Computed values

* SrZnBi₂ [I4/mmm]: r2SCAN+rVV10 total magnetic moment per atom 0.0 μ_B/atom
* trigonal tellurium, +2% biaxial strain in the (0001) plane, other dimensions held: HSE computed E$_g$ (direct) 0.752 eV [measured: unstrained Te (P3121): band gap 0.33 eV (298 K)]
* intermetallic LiNi$_2$Zn$_5$ [P4/mmm, #123]: r²SCAN density ρ 7.58 g/cm3, cohesive energy 2.46 eV per atom, DOS at E$_F$ 0.33 per eV per atom
* intermetallic CaPd$_5$ [P4/mmm, #123], pH: 7: a Pourbaix diagram (r2SCAN, with tabulated energies of ions and oxides) thermodynamic driving force for aqueous decomposition at pH 7 and a potential of 0 V 0.54 eV per atom, mole fraction of constituent elements other than O and H leached or evolved as gas at 0 V, pH 7 17 %, PBR based on oxygen-containing solid products (pH 7, 0 V) 0.0
* TaCsB$_2$O$_6$ [Pmn2$_1$, #31]: r²SCAN density ρ 4.90 g/cm3, cohesive energy 6.60 eV per atom
* intermetallic Cu$_2$NiSn [Ama2, #40]: MACE-MPA-0 (machine-learned potential) (remark: without LO-TO splitting) ω$_{max}$(Γ) 208 cm⁻¹
* Zr$_4$AsP$_3$ [P$\bar{3}$m1, #164]: r²SCAN elastic shear modulus 81 GPa, modulus of elasticity 202 GPa
* RuSe$_2$O$_6$ [P$\bar{1}$, #2]: r²SCAN density ρ 4.54 g/cm3, cohesive energy 3.96 eV per atom
* hexagonal rhenium diboride: GGA-PBE density of states within about 0.2 eV of the Fermi energy 0.215 states/eV per atom
* zinc-blende ZnS [F-43m]: TASK CBM effective mass 0.24 m0 [measured: electron mass 0.2 m_e (infrared cyclotron resonance in pulsed fields)]
* intermetallic AuAg$_2$In [P$\bar{6}$m2, #187]: r²SCAN lowest zone-center optical phonon frequency (negative if imaginary) 47.29 cm⁻¹, 300 K lattice-scattering resistivity in the basal plane 8.221 μΩ cm, ρ$_c$ (phonon-limited, 300 K) 8.070 μΩ cm, dimensionless electron–phonon coupling λ$_{el}$-ph 0.352, electron mean free path λ (300 K) 14.88 nm
* zirconium ruthenium platinum silicide (ZrRuPtSi$_2$) [I$\bar{4}$m2, #119]: PBE+SOC (remark: doubtful: it includes the strain energy of another functional's geometry) formation energy from the elements -0.8 eV per atom